half-Heusler ErNiBi in F-43m
functional: PET-OMat-S (machine-learned potential)
E_form: -0.65 eV/atom

Cs3NaMo2O8 in P-3m1
functional: r²SCAN
E_form: -2.27 eV/atom
expt.: formation enthalpy -3000 kJ/mol for Cs3NaMo2O8 (glaserite type, powder, 298.15 K, solution calorimetry in 2 M HNO3)

MgZn7Ga12 in R-3
functional: r²SCAN
E_form: 0.08 eV/atom

Sc8C3OS3 in No. 166
functional: r²SCAN
E_form: -1.67 eV/atom

ZrGe2O6 in P-31m
functional: TPSS
E_form: -2.28 eV/atom

Hf2Zr2Pt3Au in No. 107
functional: GGA-PBEsol
E_form: -0.78 eV/atom

Ba3Ca4Au4 in No. 71
functional: r²SCAN
E_form: -0.62 eV/atom

Li2NbO3 in No. 167
functional: r²SCAN
E_form: -2.44 eV/atom

TaGa in No. 63
functional: DFT-LDA
remark: doubtful: it includes the strain energy of another functional's geometry
E_form: -0.23 eV/atom

LiPN2 in No. 122
functional: HSE
E_form: -0.89 eV/atom

Ti2CoAl3 in No. 194
functional: PET-OMat-S (machine-learned potential)
E_form: -0.45 eV/atom

Eu2ZnGe2OS6 in No. 113
functional: LAK
E_form: -1.44 eV/atom

Ca2Ru in Fm-3m
functional: HSE
E_form: 0.51 eV/atom

YCu3P in No. 107
functional: PET-OMAD-S (machine-learned potential)
E_form: -0.57 eV/atom

La4As3S in No. 13
functional: r²SCAN+rVV10
E_form: -2.02 eV/atom

MgAl3B8 in P6/mmm
functional: r²SCAN
E_form: -0.12 eV/atom

Rb3Ta2AsS11 in Cc
functional: HSE06+D3
E_form: -0.97 eV/atom

MgHg5Se4Te2 in No. 157
functional: optB88-vdW
remark: doubtful: it includes the strain energy of another functional's geometry
E_form: -0.41 eV/atom

MnMoIr6 in No. 187, (1,1) superlattice
functional: MS2
remark: doubtful: it includes the strain energy of another functional's geometry
E_form: -0.24 eV/atom

NaAg2CeCl8 in No. 10
functional: r²SCAN+rVV10
E_form: -1.54 eV/atom

V3Ge2Si4 in No. 21
functional: r²SCAN
E_form: -0.33 eV/atom

ScAuAl in No. 62
functional: r²SCAN
E_form: -0.82 eV/atom

Sc2AgGa in No. 123
functional: GGA-PBEsol
E_form: -0.49 eV/atom

Ba2Pt2Au in No. 71
functional: r²SCAN
E_form: -0.83 eV/atom

LuSc3N4 in No. 123
functional: HSE
remark: doubtful: it includes the strain energy of another functional's geometry
E_form: -2.04 eV/atom

Mg3IrAu2 in No. 123
functional: HSE
E_form: -0.53 eV/atom

Ba3InS4Cl in No. 140
functional: r²SCAN+rVV10
E_form: -2.14 eV/atom

BaBeSbH in No. 156
functional: r²SCAN+D4
E_form: -0.77 eV/atom

InB3N3P in No. 44
functional: rev-vdW-DF2
E_form: -0.28 eV/atom

TiNiCuSi2 in No. 119
functional: GGA-PBEsol
E_form: -0.55 eV/atom

ZnSe in No. 180
functional: DFT-LDA
E_form: -0.50 eV/atom
expt.: ZnSe (F-43m): formation enthalpy -163 kJ/mol

Al2AuZn3 in R-3m
functional: r²SCAN-L
remark: doubtful: it includes the strain energy of another functional's geometry
E_form: 0.10 eV/atom